| Crystal | Symmetry | System | Functional | Remark | Result | experimental value |
|---|---|---|---|---|---|---|
| Fr3IrH6 | Fm-3m | - | r2SCAN shifted to the HSE06 gap+SOC | - | direct-transition absorption onset at α = 10 × 10⁴ cm⁻¹ 5.02 eV; α at 589 nm (direct transitions only) 0.00 per μm; ideal solar cell efficiency for a 0.5 μm thick absorber with direct absorption only 0.1 % | - |
| InxAl1−xP (x = 0.375)/MgS1−xSex (x = 0.3125) heterojunction, coherently strained to (110)-oriented Ge | - | - | HSE06+SOC | - | Ev(In0.375Al0.625P) - Ev(MgS0.6875Se0.3125) 1.477 eV; calculated Eg(In0.375Al0.625P) 2.193 eV; calculated Eg(MgS0.6875Se0.3125) 3.992 eV | - |
| GaP (gallium monophosphide) | P42/mnm | - | PET-OMAD-S (machine-learned potential) | without LO-TO splitting | highest Γ-point phonon frequency 383 1/cm | GaP (zinc blende, F-43m): highest zone-centre phonon = 367 cm⁻¹ (Raman spectroscopy) |
| Co(0001)/AlN(10−10) | - | - | r2SCAN+rVV10 | - | equilibrium interfacial distance d0 2.05 angstrom | - |
| amorphous hafnium aluminum niobium oxide (Hf0.53Al0.39Nb0.08O1.845) | - | - | r2SCAN | a learned potential made the glass | ε(0) 14.938 | - |
| zinc rhodate spinel | - | H at an interstitial site, at the chemical potential limit most favorable to the defect | r2SCAN with HSE06 band edges | - | E_form (EF at midgap) 2.00 eV | - |
| C2H8AsNO6 | P21/c | - | HSE06 | - | calculated smallest direct band-gap energy Eg,dir 6.35 eV; calculated band gap including spin-orbit coupling 6.31 eV | - |
| InP4N7 | Pmn21 | - | r2SCAN | signs depend on the cell's orientation | nonlinear optical coefficient d31 -7.25 pm/V; nonlinear optical coefficient d33 4.10 pm/V; nonlinear optical coefficient d32 -1.99 pm/V | - |
| P3121 BeF2(10-10)/Pnma Ca2GeO4(100) junction | - | - | r2SCAN+rVV10 | - | shortest interatomic distance across the interface 1.57 angstrom; interface dipole 3.46 eV | - |
| NbRuAs | Pnma | - | r2SCAN | - | Nb-site Vzz -5.93 ×10²¹ V/m²; ηQ(Nb) 0.36; size of the Nb NMR quadrupolar coupling CQ 45.9 MHz; position of the highest-frequency peak in the niobium NQR spectrum 7.57 MHz; Ru-site Vzz -1.16 ×10²¹ V/m²; ηQ(Ru) 0.39 | - |
| Sn3Sb2Se6 | P-3 | - | r2SCAN+rVV10 | - | reflectivity at 450 nm 45 %; reflectivity at 550 nm 42 %; reflectivity at 633 nm 44 %; reflectivity at 650 nm 44 % | - |
| Cu(001) on Mo-ended SrMoO3(001) (cubic perovskite structure) | - | - | r2SCAN+rVV10 | - | W_sep 1.71 J/m2; work of adhesion (capped at twice the metal surface energy) 1.71 J/m2; contact angle θ 99 deg; equilibrium interfacial distance d0 2.28 angstrom | - |
| BaLa2Ta2N6 | I4/mmm | - | r2SCAN | - | ⟨ωph⟩ 301 1/cm; Debye temp. (from avg. phonon frequency) 577 K; width of the widest forbidden frequency range between phonon bands 75 1/cm; zero-point vibrational energy 55.9 meV per atom; cv at 298 K 0.259 J/g·K | - |
| Li2ZnSnS4 | Pc | holes | r2SCAN+SOC | - | maximum S²σ/τ at room temperature for abs(S) ≥ 100 μV/K 11 ×10¹⁰ W/(m K² s) | - |
| CuAu-I Ga0.5Al0.5As | - | H at an interstitial site, at the chemical potential limit most favorable to the defect | r2SCAN with HSE06 band edges | - | E_form (EF at midgap) 2.05 eV | - |
| interface between Ga and 4H-SiC(000-1) | - | - | r2SCAN with HSE06 band edges | this method failed its lab check | Ec − EF at the interface 2.28 eV; EF − Ev at the interface 0.86 eV | - |
| TaFeAuAl | F-43m | - | PBEsol | not the ground state | softest optical mode frequency at q = 0 (negative if unstable) 126.0 1/cm | - |
| Y2PtCu | P4/mmm | - | HSE06 | - | B0 92 GPa | - |
| NpIr2Si2 | P4/nmm | 193Ir Mössbauer parameters | r2SCAN | - | mean isomer shift δ with respect to metallic iridium 0.70 mm/s | - |
| Ti8BiSb2 | C2/m | - | r2SCAN | - | atomic volume 18.9 Å³ per atom | - |
| K2PuSnTe4 | P2/m | - | r2SCAN+rVV10 | - | first-neighbor distance r(Pu–Te) 3.11 angstrom; first-neighbor distance r(Sn–Te) 3.11 angstrom; first-neighbor distance r(K–Te) 3.50 angstrom | - |
| Ba4Au2Zn | Cm | - | r2SCAN | - | E_f -0.49 eV atom⁻¹ | - |
| Nb4Pt5Pd | P4/mmm | - | LDA | doubtful: it includes the strain energy of another functional's geometry | E_f -0.57 eV atom⁻¹ | - |
| Ni2InS3 | Pc | - | r2SCAN | - | E_f -0.51 eV atom⁻¹ | - |
| TiGe | Cmcm | treated as non-magnetic | r2SCAN | - | E_f -0.62 eV atom⁻¹ | - |
| Sr3MgTa2O9 (strontium magnesium tantalate) | P-3m1 | (01-12) surface plane | r2SCAN | - | γ_surf 1.16 J/m2 | - |
| BaTl2As2 | R-3m | - | r2SCAN | - | softest optical mode frequency at q = 0 (negative if unstable) 34.93 1/cm | - |
| La2ScZrAs4 | P2/m | - | r2SCAN | - | plasma energy 3.59 eV; root-mean-square Fermi velocity 6.94 ×10⁵ m/s; figure of merit ρ0λ 26.6 ×10⁻¹⁶ Ω m²; ħω_p,min 3.50 eV; Drude plasma energy (maximum over directions) 3.68 eV; ρλ along the most favorable axis 26.0 ×10⁻¹⁶ Ω m² | - |
| ordered Hf0.5Zr0.5O2 | Pc | La–La complex (La_Hf–La_Zr), atomically ordered alloy | HSE06 | - | metastable trap level Et − Ev (−/0) 1.45 eV; metastable trap depth Ec − Et (−/0) 4.13 eV; metastable trap level Et − Ev (2−/−) 0.86 eV; metastable trap depth Ec − Et (2−/−) 4.72 eV | - |
| KLi2MnBr6 | P-1 | - | r2SCAN+U+rVV10 | - | mean Bader effective charge QB of K 0.86 e; mean Bader effective charge QB of Li 0.91 e; mean Bader effective charge QB of Mn 1.45 e; mean Bader effective charge QB of Br -0.69 e | - |
| Mg3Au2Ga3 | Cmcm | - | r2SCAN | - | elastic constant C44 31.0 GPa; elastic constant C55 22.2 GPa; elastic constant C66 18.0 GPa | - |
| ordered AlSb0.5As0.5 | P-4m2 | - | GW (G₀W₀@r2SCAN) | - | calculated electronic band gap 1.62 eV | - |